A neutral P interstitial in Al2NP (P-4m2) (32-atom cell, from the pure elements) was studied in DFT (r2SCAN), where its defect formation energy equals 1.98 eV.
CaNiN (P42/mmc) was studied in r2SCAN-L, where its mean density of states in a window of roughly ±0.2 eV centred on E_F equals 0.493 states/eV per atom.
Within DFT-PBEsol, the (100) surface of Ag2Au3Pt2 (No. 12) (9.5 Å thick film) is found to have a mean density of states in a window of roughly ±0.2 eV centred on E_F of 0.526 states/eV per atom.
The (11-20) surface of Sr4PdO6 (R-3c) was studied in DFT (r2SCAN), where its surface energy equals 0.92 J/m^2.
a cubic PbS(100)/cubic GeTe(100) junction was studied in r2SCAN+rVV10, where its work of separation equals 0.585 J/m^2 and its minimum atom–atom distance between film and substrate equals 2.71 angstrom.
ordered BeSnAs0.5P1.5 (No. 5) (at 600 kelvin) was studied in DFT (r2SCAN), where its median heat-carrier MFP equals 160 nm, its κ-weighted median phonon speed equals 2.8 km/s and its median relaxation time τ of the heat carriers equals 52 ps.
Re2SbO6 (No. 15) was studied in hybrid DFT (HSE06), where its calculated E_g (with SOC) equals 0.00 eV.
PdNiLa2Ge4 (No. 38) was studied in DFT (r2SCAN), where its mean atomic volume equals 20.2 Å^3/atom.
Within DFT (r2SCAN), Zn3Pd2Ir (No. 123) is found to have an elastic stiffness constant C11 of 221 GPa, an elastic stiffness constant C12 of 176 GPa, an elastic stiffness constant C13 of 148 GPa, an elastic stiffness constant C33 of 246 GPa, an elastic stiffness constant C44 of 95.1 GPa and an elastic stiffness constant C66 of 106 GPa.
Mo2GdCsO8 (No. 13) (at 300 kelvin) was studied in DFT (r2SCAN), where its phonon frequency at 50% of cumulative κ_lat (grain size 100 nm) equals 70 1/cm and its phonon frequency at 90% of cumulative κ_lat (grain size 100 nm) equals 414 1/cm.
KNa2TlBrCl3 (Pm) (+3% biaxial strain in the (001) plane) was studied in CAM-B3LYP (remark: without LO-TO splitting), where its highest-frequency Γ mode without LO–TO splitting equals 157 1/cm.
CaGeN2 (I-42d) was studied in DFT (r2SCAN), where its electronic part of the relative permittivity (ε_el) equals 5.19, its lattice contribution to the permittivity ε_latt equals 9.55, its refractive index equals 2.28, its double refraction equals 0.071, its reflectance in the transparent region below the gap equals 0.152 and its α_e equals 7.31 Å³ per formula unit.
ZrLi2Rb2Se4 (No. 12) was studied in r2SCAN+rVV10 shifted to the HSE06 gap, where its static refractive index n(0) equals 2.40, its electronic part of the relative permittivity (ε_el) equals 5.76, its refractive index at 589 nm equals 2.67, its optical anisotropy Δn in the long-wavelength limit equals 0.203, its double refraction for 589 nm light equals 0.121 and its threshold energy for direct absorption of 1 per micrometer equals 1.76 eV.
Within DFT (r2SCAN), Sb2S3O12 (No. 148) is found to have a mean Bader charge on antimony atoms of 2.23 e, a mean Bader charge on sulfur atoms of 4.09 e and a mean Bader charge on oxygen atoms of -1.39 e.
CoCr2Ti3(PO4)6 (P1) was studied in r2SCAN+U, where its hole effective mass m_h* at 5° to the [101] axis equals 5.0 m₀ and its hole effective mass m_h* at 4° to the [10−1] axis equals 44 m₀.
defect chalcopyrite In2ZnTe4 was studied in DFT (r2SCAN), where its calculated bandgap equals 1.36 eV. Measurements on it find a band gap of 1.4 eV (roughly, a direct gap, at an unstated temperature, by optical absorption).
LaGe (No. 63) was studied in DFT (r2SCAN) (remark: without LO-TO splitting), where its highest-frequency Γ mode without LO–TO splitting equals 181 1/cm.
Rh2NiB2 (No. 15) was studied in DFT (r2SCAN), where its Fermi-level density of states equals 0.54 per eV per atom.
Within r2SCAN + spin-orbit coupling, HfRbCsSe3 (No. 15) is found to have an energy separation of the spin-split valence bands of 0.00 meV, an α (VB spin splitting) of 0.00 eV Å, a CB spin splitting of 0.00 meV and a spin-splitting parameter α of the conduction band of 0.00 eV Å.
Within hybrid DFT (HSE06), GeAsP (No. 1) is found to have a calculated bandgap of 0.67 eV.
ScCa4S5 (No. 139) was studied in DFT (r2SCAN), where its visible light transmission (VLT) through a 10 nm film equals 92 %, its bandwidth of hyperbolic dispersion equals 0.46 eV and its average interband ε₂ between 800 and 2500 nm equals 3.9.
C26H16F8P2 (No. 2) was studied in r2SCAN+rVV10, where its conduction-band effective mass equals 6.60 m₀.
Within DFT (r2SCAN), YInB2O6 (No. 148) (at 600 kelvin) is found to have a median heat-carrier MFP of 19 nm, a κ-weighted median phonon speed of 3.4 km/s and a median relaxation time τ of the heat carriers of 4.4 ps.
Within r2SCAN+rVV10, BiSnAu2 (No. 160) is found to have a mean Bader charge on gold atoms of -0.67 e, a mean Bader charge on tin atoms of 0.76 e and a mean Bader charge on bismuth atoms of 0.58 e.
Within r2SCAN+U, NiSeO4 (Cmcm) is found to have an antiferromagnetic-to-paramagnetic transition temperature of 26 K, a mean-field transition temperature T_MF of 39 K and a Weiss constant θ of -56 K. Experiment gives NiSeO4 (Cmcm) a Néel temperature of 27 K (orthorhombic).
Y8As3PTe4 (No. 166) was studied in r2SCAN+rVV10, where its ε′(633 nm) equals 5.7 and its optical dielectric constant (imaginary part, 633 nm) equals 4.1.
ordered In0.75Ga0.25Se0.25S0.75 (No. 6) ((001) in-plane biaxial strain of -3%, no out-of-plane cell relaxation) was studied in HISS+SOC, where its calculated minimum direct energy gap equals 3.041 eV.
Within DFT (LDA), AuPO4 (No. 82) is found to have a mean atomic volume of 12.0 Å^3/atom.
K2Cu2SeS (Amm2) was studied in r2SCAN+rVV10, where its electron m* (∥ a) equals 0.16 m₀, its electron effective mass along the c axis equals 1.2 m₀ and its electron effective mass m_e* along the b direction equals 1.5 m₀.
Within r2SCAN+U+rVV10, MnPbAg2Br8 (No. 10) is found to have a local magnetic moment on Ag of -0.22 Bohr magnetons and a local magnetic moment on Mn of 4.48 Bohr magnetons.
Within DFT (r2SCAN), MoAl2O6 (No. 14) is found to have a crystal density of 4.34 g/cm^3 and an energy of cohesion of 6.06 eV per atom.
Within DFT (r2SCAN), Cu2HfTe2S (C2/m) is found to have an EFG tensor eigenvalue V_zz for Hf of 11.3 ×10²¹ V/m², a Hf-site field-gradient asymmetry parameter of 0.04, a magnitude of e²qQ/h at the Hf site of 920 MHz, a highest NQR transition frequency for Hf of 197 MHz, an EFG tensor eigenvalue V_zz for S of 4.43 ×10²¹ V/m² and a S-site field-gradient asymmetry parameter of 0.27.